Computed values

BLYP run on CoV (Pm-3m) finished: net spin moment = 0.97 μB/atom
r2SCAN+rVV10 run on PuNa2KI6 (R3) finished: spacing between the uppermost valence band and the next one of like spin = 0.17 eV, energy separation between the spin-up and spin-down valence-band maxima = 0.96 eV
r2SCAN+D3(BJ) run on Bi2Zn3S2Cl8 (C2/m) finished: mean distance d_avg of the 2 nearest atoms from the Zn site = 2.259 Å
r²SCAN run on ZnHg2Se3 (Imm2) finished: net spin moment = 0.00 μB/atom
r²SCAN run on Sc2Pt2Ga3Al (Cm) finished: shear modulus G = 60.2 GPa, Young's modulus (Y) = 156 GPa, ν = 0.30, D_calc = 8.77 g/cm^3, hydrostatic bulk modulus = 127 GPa, universal anisotropy factor AU = 0.76
r²SCAN run on FePd7 (I4/mmm), (114) surface finished: specific surface energy = 1.59 J/m2
r2SCAN+rVV10 run on UAgI6 (P-31m) finished: m*_DOS (electrons) = 4.0 m_e, effective conduction band density of states (300 K) = 2e+20 cm^-3, separation between the lowest conduction band and the next one of the same spin = 0.00 eV, hole effective mass mh* = 2.0 m_e, valence band DOS mass = 3.8 m_e, effective DOS Nv (T = 300 K) = 1.9e+20 cm^-3
HSE06 run on AgFrF4 (Immm) finished: theoretical VBM–CBM gap = 3.73 eV
r2SCAN+rVV10 shifted to the HSE06 gap run on C22H32N4O4 (P-1) finished: direct absorption edge (α = 1 μm⁻¹) = 4.32 eV, theoretical offset of the absorption onset above the band gap = 0.00 eV, direct absorption edge (α = 10 μm⁻¹) = 4.46 eV, linear absorption coefficient (direct transitions, 589 nm) = 0.00 per μm, photovoltaic efficiency limit of a 0.5 μm film from direct optical transitions = 0.0 %
rMS-RPBEl run on Pd3Pt3Y2 (Pmmm), +1% biaxial strain in the (001) plane finished: density of electronic states g(E) within roughly 0.2 eV on either side of the Fermi level = 0.755 states/eV per atom, E(ε) − E(0) = 2.077 meV/atom, mean biaxial stress (tension positive) = 1.933 GPa
HSE06 run on Cu4Ca3Ba2Tl2O12 (I4/mmm) finished: max abs(m) in Cu atomic spheres = 0.65 Bohr magnetons
PBEsol run on chalcopyrite GaLiTe2 (I-42d) (remark: without LO-TO splitting) finished: highest phonon wavenumber at q = 0 (without LO–TO splitting) = 321 1/cm [observed: highest zone-centre phonon 340 cm⁻¹ (Raman and infrared spectra)]
MACE-MPA-0 (machine-learned potential) run on InHgCuS3 (P1) finished: maximum zone-centre vibrational frequency of the computational cell = 298.8 1/cm
PBEsol run on NbZrSi2O7 (C2) (remark: doubtful: a missing or small moment may come from starting with too little spin, or none) finished: enthalpy of formation = -2.69 eV atom⁻¹
r²SCAN run on CeCo9Si4 (I4/mcm) finished: Ce local moment = -0.27 Bohr magnetons, Si local moment = -0.04 Bohr magnetons
r2SCAN+rVV10 run on film of ThN(100) (Fm-3m) on Ru(10-11) (P6_3/mmc) finished: interfacial work of separation = 3.20 J/m2, shortest distance across the interface = 2.51 Å, ΔΦ (ThN relative to Ru) = -2.66 eV
r2SCAN+rVV10 run on film of Ag(111) (Fm-3m) on NbAs(001) (I4_1md) finished: shortest distance across the interface = 2.77 Å
r²SCAN run on Sn2Ti5N3 (R-3m) finished: density of states at the Fermi energy including spin-orbit interaction = 0.67 per eV per atom
PBEsol run on AlGa3As3Sb (Amm2) finished: vt (polycrystal) = 2.766 km s⁻¹, elastic Debye temperature θD = 316.4 K
r²SCAN run on B2 AlPt (Pm-3m) finished: D_calc = 12.79 g/cm^3, energy relative to competing phases = 126 meV/atom, cohesive energy = 5.62 eV atom⁻¹, DOS at the Fermi level = 0.31 per eV per atom [observed: AlPt (P213): density 12.8 g/cm³ (X-ray)]
r²SCAN run on distorted-rutile NbO2 (I4_1/a), Be interstitial (Be_i) finished: volume change on inserting one Be atom = 6.0 Å^3, M_tot(host cell + one Be atom) − M_tot(host cell) = 0.00 Bohr magnetons
r2SCAN+U run on Tc2MoMn2F15 (Cc) finished: maximum local magnetic moment = 4.12 Bohr magnetons, saturation magnetic polarisation Js = 0.00 T, FM stabilisation energy against the most favourable competing order = -43 meV per magnetic atom
r²SCAN run on MnY2C4 (P-1) finished: plasma frequency ωp = 2.03 eV, √⟨v_F²⟩ = 2.86 ×10⁵ m/s, resistivity–mean free path product (ρλ) = 36.1 ×10⁻¹⁶ Ω m², minimum plasma frequency = 1.65 eV, ħω_p (max) = 2.45 eV, electrical resistivity times electron mean free path (ρ·λ) for transport along the best axis = 27.0 ×10⁻¹⁶ Ω m²
r2SCAN+rVV10 run on film of YZn(111) (Pm-3m) on Co(111) (Fm-3m) finished: interfacial work of separation = 3.34 J/m2, shortest distance across the interface = 2.46 Å, ΔΦ (YZn relative to Co) = -1.31 eV